Computed values

At the r2SCAN+rVV10 level, ZrSiO4(100)/KErS2(0001) shows a work of separation of 0.228 J/m², a shortest distance across of 2.84 Å and an interface dipole of 1.25 eV.
According to r2SCAN0, Si3As (C2/m) has a formation energy of 0.0 eV per atom.
According to r2SCAN meta-GGA, orthorhombic HfTaCo (Fmmm) has a states at the Fermi level of 0.78 per eV per atom.
According to r2SCAN+rVV10 with HSE06 band edges, Dy on Cu's site in Rb2CuTaSe4 (Fddd) (in the growth that favours it most) has a formation energy with Fermi level in mid gap of 3.58 eV.
According to r2SCAN+rVV10, Cs2IrS2 (Immm) has a magnetic moment of 0.0 μB per atom.
According to r2SCAN+U, FeIn2AlO6 (R3) has a hole mass (in the ab plane) of 4.9 m_e and a hole mass (along c) of 5.6 m_e.
At the MS2 level, α-SnSe (Pnma) shows a hole mass (harmonic mean over directions) of 0.304 m_e. In experiments on it, the hole mass is 0.15 m_e (orthorhombic, distorted NaCl).
At the r2SCAN meta-GGA level, Sc3CuAl3Ge2 (P-62m) shows a quadrupole coupling size (Cu) of 9.40 MHz, a highest NQR line (Cu) of 4.70 MHz, a field gradient Vzz (Al) of -0.81 ×10²¹ V/m², a field gradient's asymmetry (Al) of 0.64, a quadrupole coupling size (Al) of 2.87 MHz and a highest NQR line (Al) of 0.806 MHz.
At the r2SCAN meta-GGA level, the tetragonal LaAu2GaSi(100) surface (P4/nmm) (film 10.8 angstroms in thickness) shows a density of states within about 0.2 eV of the Fermi level of 0.447 states/eV per atom.
According to WC, monoclinic ZnHg4SSeTe3 (Cm) has a volume of 30 Å³ per atom.
According to LAK, tetragonal Tl2NbO3F (I4mm) (under uniaxial strain of -1.5% in the [100] direction) (remark: doubtful) has an electron effective mass of 0.51 electron masses.
According to r2SCAN meta-GGA, LiSc2Mg5 (I4/mmm) has a volume of 23 Å³ per atom.
According to r2SCAN meta-GGA, CaCu5-type YCu5 (P6/mmm) has an interband ε2 (3 eV) of 8.5 and an interband ε2 (5 eV) of 5.9.
According to r2SCAN+rVV10 shifted to the HSE06 gap, monoclinic CsCdInAs2 (C2/m) has a calculated onset above band gap of 0.14 eV, an onset of direct absorption at 10 per μm of 2.19 eV, a direct absorption at 589 nm of 8.9 per μm and an efficiency of an ideal solar cell 0.5 μm thick by direct absorption of 26.0 %.
According to r2SCAN meta-GGA, Sr2PtN2 (I4/mmm) has a quadrupole coupling size (N) of 1.31 MHz and a highest NQR line (N) of 0.997 MHz.
At the r2SCAN with HSE06 band edges level, Zn_Sr in melilite-type Sr2ZnSi2O7 shows a transition level above valence band (+1/0) of 0.93 eV, a transition level below conduction band (+1/0) of 4.89 eV, a transition level above valence band (0/-1) of 4.78 eV, a transition level below conduction band (0/-1) of 1.04 eV, a transition level above valence band (-1/-2) of 5.12 eV and a transition level below conduction band (-1/-2) of 0.69 eV.
At the r2SCAN with HSE06 band edges level, F_O in scheelite-type KIO4 shows a unpaired electrons (charge +1) of 0.00, a unpaired electrons (charge 0) of 1 and a unpaired electrons (charge -1) of 0.00.
According to HSE06 hybrid DFT, orthorhombic (BrOF2)(PF6) (Pna2_1) has a calculated least direct gap of 5.78 eV.
According to r2SCAN shifted to the HSE06 gap, orthorhombic NaPtAlO4 (Imma) has an onset of direct absorption at 1 per μm of 3.82 eV, a calculated onset above band gap of 0.16 eV, an onset of direct absorption at 10 per μm of 4.51 eV, a direct absorption at 589 nm of 0.00 per μm and an efficiency of an ideal solar cell 0.5 μm thick by direct absorption of 0.3 %.
According to r2SCAN meta-GGA, tetragonal TiMnCu4Zn2 (P4/mmm) has a quadrupole coupling size (Mn) of 1.31 MHz, a highest NQR line (Mn) of 0.392 MHz, a field gradient Vzz (Cu) of -0.77 ×10²¹ V/m², a field gradient's asymmetry (Cu) of 0.87, a quadrupole coupling size (Cu) of 4.07 MHz and a highest NQR line (Cu) of 2.28 MHz.
At the HSE06 + SOC level, conduction-band electrons in monoclinic Bi4Te5S (Cm) shows a highest power factor over relaxation time (300 K) of 3.4 ×10¹⁰ W/(m K² s), a highest power factor over relaxation time (600 K) of 6.9 ×10¹⁰ W/(m K² s) and a highest power factor over relaxation time (900 K) of 11 ×10¹⁰ W/(m K² s).
At the r2SCAN + SOC level, In2S3 (Imm2) shows a undoped conductivity over relaxation time (900 K) of 0.0037 ×10¹⁸ per Ω m s.
At the r2SCAN+U level, MgFe2PdO6 (R3) (at 600 K) shows a cubic forces at classical thermal displacements percent of harmonic of 21, a four phonon percent of heat carrying phonons scattering of 7 and a tunnelling percent of conductivity of 8.
According to rMS-RPBEl, trigonal HfNbSi2C4 (P3m1) has a density of states within about 0.2 eV of the Fermi level of 0.371 states/eV per atom.
According to r2SCAN+rVV10, InPS4(100)/AlInN2(100) [wurtzite (11-20)] has a work of separation of 0.77 J/m², a shortest distance across of 1.64 Å and an interface dipole of 1.00 eV.
According to DD-RSH-CAM, interstitial Cl in zinc-blende InAs (F-43m) has a transition level above valence band (+1/0) of 0.47 eV and a transition level below conduction band (+1/0) of 0.00 eV.
At the r2SCAN+U level, rhombohedral In3CrO6 (R-3) shows a bulk modulus of 179 GPa.
At the r2SCAN meta-GGA level, tetragonal PtAgAu6 (P4/mmm) shows a states at the Fermi level per eV per atom of its element (Pt 5d) of 0.24, a states at the Fermi level per eV per atom of its element (Ag 4d) of 0.024 and a states at the Fermi level per eV per atom of its element (Au 5d) of 0.10.
According to r2SCAN+U, the (010) surface of Ca2CoIrO6 (P21/c) (ending in O over O, pattern: 2 of 2 that end so) has an outer atoms move out from slab middle (O) of -0.11 Å.
According to r2SCAN meta-GGA, K4NaHg3F12 (Im-3m) has a states at Fermi level with spin-orbit coupling of 0.43 per eV per atom.
According to r2SCAN+rVV10, NaInSe2 (P-3m1) has a volume of 24 Å³ per atom. Measurements on NaInSe2 (R-3m) find a volume of 23.79 Å³/atom (diffraction).
At the r2SCAN+rVV10 level, a-Ga0.17Te0.5S0.33 (remark: a learned potential made the glass; the alloy has partly unmixed) shows a harmonic heat capacity (500 K) of 0.282 J/(g K) and a harmonic heat capacity (600 K) of 0.284 J/(g K).